DFT results

Crystal, Symmetry, System, Theory, Remark, Result, experiment
Heusler YAg2In, -, -, SCAN, -, average DOS within approximately ±0.2 eV of the Fermi level 0.308 states/eV per atom; average electron speed at the Fermi level 7.950 10⁵ m/s, -
NaAlSi, P4/nmm, at 2 GPa, r²SCAN+rVV10, -, average DOS within approximately ±0.2 eV of the Fermi level 0.097 states/eV per atom, -
rock salt cadmium(II) telluride, -, -, DFT (PBE), -, average DOS within approximately ±0.2 eV of the Fermi level 0.420 states/eV per atom; average electron speed at the Fermi level 5.742 10⁵ m/s, -
copper indium selenide (CuInSe2), "R-3m, no. 166", -, DFT (PBE), -, average DOS within approximately ±0.2 eV of the Fermi level 0.025 states/eV per atom, -
B2 LiAg, -, -, LAK, -, average DOS within approximately ±0.2 eV of the Fermi level 0.293 states/eV per atom, -
Hf2Ge, "I4/mcm, no. 140", -, DFT (PBEsol), -, "average DOS within approximately ±0.2 eV of the Fermi level 0.391 states/eV per atom; Drude ħω_p (rms average over x, y and z) 3.814 eV; ωp (basal plane) 2.919 eV; c-axis unscreened plasma energy 5.158 eV; product of resistivity and electron mean free path, averaged over directions 17.66 10⁻¹⁶ Ω m²; basal-plane resistivity scaling figure of merit (ρ0λ) 27.34 10⁻¹⁶ Ω m²", -
PbGe2C, "R3m, no. 160", -, rev-vdW-DF2, -, average DOS within approximately ±0.2 eV of the Fermi level 0.114 states/eV per atom, -
TiMo, "Pm-3m, no. 221", -, DFT-LDA, -, average DOS within approximately ±0.2 eV of the Fermi level 1.594 states/eV per atom; average electron speed at the Fermi level 4.522 10⁵ m/s; elastic tensor component C11 255.9 GPa; elastic tensor component C12 166.3 GPa; elastic tensor component C44 -0.68 GPa, -
AuCuSn2, P-3m1, -, DFT (PBEsol), -, average DOS within approximately ±0.2 eV of the Fermi level 0.321 states/eV per atom; average electron speed at the Fermi level 11.32 10⁵ m/s; Hill-averaged shear modulus GH 32.06 GPa; Hill-averaged Young's modulus 86.28 GPa; elastic tensor component C11 122.7 GPa; elastic tensor component C12 82.67 GPa, -
B2 GaRu, Pm-3m, -, r2SCAN meta-GGA, -, average DOS within approximately ±0.2 eV of the Fermi level 0.855 states/eV per atom; average electron speed at the Fermi level 4.966 10⁵ m/s, -
TiN, Fm-3m, on the lattice of TiC, PW91, -, average DOS within approximately ±0.2 eV of the Fermi level 0.467 states/eV per atom; average electron speed at the Fermi level 6.521 10⁵ m/s, -
NaCl-type scandium monosulphide, -, at 7.5 gigapascals, TPSS, doubtful: the cell isn't fully relaxed, average DOS within approximately ±0.2 eV of the Fermi level 0.475 states/eV per atom; average electron speed at the Fermi level 7.921 10⁵ m/s, -
alpha-nickel monosulfide, -, -, DFT-LDA, -, average DOS within approximately ±0.2 eV of the Fermi level 0.608 states/eV per atom; average electron speed at the Fermi level 3.546 10⁵ m/s, -
CaF2-type PtGa2, -, -, DFT (PBEsol), -, "average DOS within approximately ±0.2 eV of the Fermi level 0.378 states/eV per atom; average electron speed at the Fermi level 10.62 10⁵ m/s; Drude ħω_p (rms average over x, y and z) 8.259 eV; product of resistivity and electron mean free path, averaged over directions 8.075 10⁻¹⁶ Ω m²", -
TiTaN2, P-6m2, -, LDA (VWN), -, average DOS within approximately ±0.2 eV of the Fermi level 0.439 states/eV per atom; average electron speed at the Fermi level 3.906 10⁵ m/s, -
B2 cobalt monoaluminide, -, -, r2SCAN meta-GGA, -, "average DOS within approximately ±0.2 eV of the Fermi level 0.344 states/eV per atom; average electron speed at the Fermi level 2.960 10⁵ m/s; Drude ħω_p (rms average over x, y and z) 3.795 eV; product of resistivity and electron mean free path, averaged over directions 19.64 10⁻¹⁶ Ω m²", -
B2 ZnCu, -, -, DFT (PBE), -, average DOS within approximately ±0.2 eV of the Fermi level 0.252 states/eV per atom; average electron speed at the Fermi level 12.85 10⁵ m/s; Hill-averaged shear modulus GH 33.29 GPa; Hill-averaged Young's modulus 91.04 GPa; elastic tensor component C11 122.6 GPa; elastic tensor component C12 110.0 GPa, "shear modulus = 36.9 GPa (298 K, Hill average of single-crystal elastic constants, ultrasonic), C11 = 129 GPa, C12 = 109.7 GPa (experiment); ZnCu (bcc): Young's modulus = 98.067 GPa (polycrystal)"
L12 TiPd3, "Pm-3m, no. 221", -, PW91, doubtful, average DOS within approximately ±0.2 eV of the Fermi level 0.372 states/eV per atom, -
HfNbTiN3, "I4mm, no. 107", -, DFT (PBEsol), -, "average DOS within approximately ±0.2 eV of the Fermi level 0.376 states/eV per atom; Drude ħω_p (rms average over x, y and z) 7.409 eV; ωp (basal plane) 8.796 eV; c-axis unscreened plasma energy 3.153 eV; product of resistivity and electron mean free path, averaged over directions 7.171 10⁻¹⁶ Ω m²; basal-plane resistivity scaling figure of merit (ρ0λ) 5.361 10⁻¹⁶ Ω m²", -
rock salt hafnium mononitride, -, "(110) biaxial strain, ε = +2.4%", DFT (PBEsol), -, "average DOS within approximately ±0.2 eV of the Fermi level 0.304 states/eV per atom; average electron speed at the Fermi level 10.68 10⁵ m/s; Drude ħω_p (rms average over x, y and z) 8.992 eV; product of resistivity and electron mean free path, averaged over directions 6.852 10⁻¹⁶ Ω m²; E_strained − E_unstrained 21.21 meV/atom; mean biaxial stress (tension positive) 11.77 GPa", "HfN (Fm-3m): plasma energy = 8.01 eV (film, 295 K, Drude-Lorentz fit to published optical spectra)"
LaAuGe, "P63mc, no. 186", "(0001) biaxial strain, ε = +0.75%", DFT (PBEsol), doubtful, average DOS within approximately ±0.2 eV of the Fermi level 0.138 states/eV per atom, -
AuCu3-type YIn3, -, -, r2SCAN meta-GGA, -, average DOS within approximately ±0.2 eV of the Fermi level 0.449 states/eV per atom, -
HfTa2C3, "P-3m1, no. 164", -, DFT (PBE), -, average DOS within approximately ±0.2 eV of the Fermi level 0.265 states/eV per atom, -
Hg2Ga2Se3Te, "P3m1, no. 156", -, PBE+D3(BJ), -, average DOS within approximately ±0.2 eV of the Fermi level 0.451 states/eV per atom, -